Computed values

Q: What does PBEsol+DMFT give for Ru₄CoAl₅ (space group P4/mmm, no. 123)?
A: The linear specific heat coefficient γ is 20.02 mJ/(mol K²).

Task: estimate the PBEsol+DMFT result for the (110) surface of IrCo4 (space group I4/m) (7.9 Å film).
Answer: linear specific heat coefficient γ 98.90 mJ/(mol K²)

Task: estimate the PBEsol+DMFT result for Sc₄PdPt₃ (space group R3̄m, no. 166).
Answer: linear specific heat coefficient γ 11.376 mJ/(mol K²)

Task: estimate the PBEsol+DMFT result for Zr₄MoC₄ (space group I4/m, no. 87) (remark: doubtful: differences from other cells or methods may come from unequal k-meshes, smearings or other settings).
Answer: linear specific heat coefficient γ 9.639 mJ/(mol K²)

Task: estimate the PBEsol+DMFT result for HfNi3 (space group Pm-3m).
Answer: linear specific heat coefficient γ 4.636 mJ/(mol K²)

Q: What does PBEsol+DMFT give for Mg2Ni4AsP3 (space group Amm2) (+3.6% shear strain between [100] and [001])?
A: The linear specific heat coefficient γ is 11.26 mJ/(mol K²).

Task: estimate the PBEsol+DMFT result for pyrite-type CoTe₂.
Answer: linear specific heat coefficient γ 8.220 mJ/(mol K²)
In the lab, CoTe2 (Pnnm) shows a Sommerfeld coefficient of 12.45 mJ/(mol K²) (below 7 K, from the heat capacity, on a single crystal).

Task: estimate the PBEsol+DMFT result for Ta₄Mn (space group I4/m, no. 87).
Answer: linear specific heat coefficient γ 10.490 mJ/(mol K²)